orthorhombic Al1 B3 O6 (Imm2)
functional: r²SCAN
net spin moment: 0.0 μ_B/atom

cubic Ag2 La1 Y1 (Fm$\bar{3}$m)
functional: r²SCAN
density ρ: 7.10 g/cc
energy relative to competing phases: 24 meV atom⁻¹
atomisation energy per atom: 3.72 eV atom⁻¹
electronic DOS g(E$_{F}$): 0.64 per eV per atom

cubic Be1 Mo1 O4 (F$\bar{4}$3m)
functional: LDA
E$_{f}$: -2.5 eV atom⁻¹

tetragonal Cr1 N2 Ti1(110) (P4/mmm), 4.2 Å thin film
functional: PBEsol
γ$_{surf}$: 1.3 J/m^2

rhombohedral In1 Li1 Se2 (R$\bar{3}$m)
functional: r2SCAN+rVV10
density ρ: 5.45 g/cc
energy relative to competing phases: 36 meV atom⁻¹
atomisation energy per atom: 3.41 eV atom⁻¹
measured: In1 Li1 Se2 (orthorhombic, Pna21): density 4.47 g/cm³

MoOCl (P21/m)
functional: r2SCAN+rVV10
density ρ: 5.00 g/cc
atomisation energy per atom: 4.72 eV atom⁻¹

CsRbKP (F-43m)
functional: AFQMC on cohesion (with the RPA's size correction)
atomisation energy per atom calculated with AFQMC: 1.74 eV atom⁻¹
proportion of the cohesion energy arising from correlation effects: 69 %

Zn3Be2Te5 (C2)
functional: a calculation of effective masses (r2SCAN on HSE06's structure, without spin-orbit coupling)
hole effective mass in the lightest direction: 0.49 m₀
highest hole effective mass in any crystal direction: 0.58 m₀
density of states effective mass of holes m$_{dh}$: 1.15 m₀
VB1–VB2 splitting at the VBM: 0.02 eV
minimum VB1–VB2 splitting over states near the VBM: 0.00 eV

SiSn (P-6m2), -1.6% biaxial strain in the (0001) plane
functional: PBEsol
remark: doubtful: the gap is so narrow that the bands may be crossed or inverted
theoretical band gap: 0.0 eV

HgGaF4 (P-1)
functional: r²SCAN
atomic volume: 15 Å³/atom

tetragonal H2 Na2 Pd1 (I4/mmm)
functional: r²SCAN
min. plasma freq. over all directions: 0.55 eV
largest principal value of the plasma frequency tensor: 2.03 eV
v$_{F}$ (rms): 4.68 10⁵ m/s
ρλ product: 85.5 10⁻¹⁶ Ω m²
ρλ figure of merit along the optimum axis: 59.7 10⁻¹⁶ Ω m²
worst-axis ρλ product: 635.9 10⁻¹⁶ Ω m²

rhombohedral Bi2 Li1 O6 Sb1 (R3)
functional: HSE06
theoretical direct gap E$_{g}$^dir: 4.62 eV
density ρ: 7.86 g/cc
energy relative to competing phases: 39 meV atom⁻¹

L12 NbIr$_{3}$, same cell size and shape as HfIr$_{3}$
functional: PBE
minimum optical phonon frequency ω$_{min}$ at the Γ point (imaginary modes negative): 120.2 cm-1

rock salt ZrC
functional: PBEsol
bulk modulus: 237 GPa
measured: bulk modulus 223 GPa (cubic, 293 K, polycrystal average from single-crystal data)

sulvanite-type Cu$_{3}$TaSe$_{4}$ (P$\bar{4}$3m)
functional: r²SCAN
density ρ: 6.27 g/cc
atomisation energy per atom: 4.32 eV atom⁻¹

tetragonal Pt1 S1 (P4$_{2}$/mmc)
functional: PET-OMat-S (machine-learned potential)
atomic volume: 19 Å³/atom
measured: volume 18.36 Å³/atom (diffraction)